TlPdSe (C2/m)
functional: r2SCAN+rVV10
volume per atom: 24.0 Å³/atom

RbAsSe2 (P2_1/c, #14)
functional: r2SCAN meta-GGA
volume per atom: 32.6 Å³/atom
experiment: RbAsSe2 (C2/c): volume 32.94 Å³/atom (diffraction)

Bi2AcYO6 (R3, #146)
functional: r2SCAN meta-GGA
volume per atom: 16.9 Å³/atom

Ge2Si2O7 (C2/c, #15)
functional: r2SCAN meta-GGA
volume per atom: 15.4 Å³/atom

MoSnS3Te (P3m1, #156), 4 GPa
functional: DFT-LDA
volume per atom: 19.3 Å³/atom

Al2GaAs3 (P3m1, #156)
functional: r2SCAN-L
volume per atom: 22.9 Å³/atom

C12H11NO3S2 (P2_1, #4)
functional: r2SCAN+rVV10
volume per atom: 10.9 Å³/atom

LaPdZn2 (Cmcm)
functional: r2SCAN meta-GGA
volume per atom: 19.9 Å³/atom

Sc8Te4Se3S (R-3m, #166)
functional: r2SCAN meta-GGA
volume per atom: 22.5 Å³/atom

LuSrSb (I4/mmm, #139)
functional: HSE06 hybrid DFT
volume per atom: 32.3 Å³/atom

PtLa4SeS2 (Cmmm, #65)
functional: PET-MAD-S 1.6 (machine-learned potential)
volume per atom: 27.0 Å³/atom

Fe2MnGe (F-43m, #216)
functional: PET-OMat-S (machine-learned potential)
volume per atom: 11.8 Å³/atom

Ga3Ir2Sc3 (P-62m, #189)
functional: r2SCAN meta-GGA
volume per atom: 17.8 Å³/atom

CdZnSrF6 (P312, #149), +1% (0001) biaxial strain
functional: DFT (PBEsol)
volume per atom: 15.3 Å³/atom

Sr2TeF2 (I4/mmm)
functional: r2SCAN+rVV10
volume per atom: 22.4 Å³/atom

AuCu (Pm-3m)
functional: HSE06 hybrid DFT
volume per atom: 14.8 Å³/atom
experiment: AuCu (P4/mmm): volume 14.39 Å³/atom (diffraction)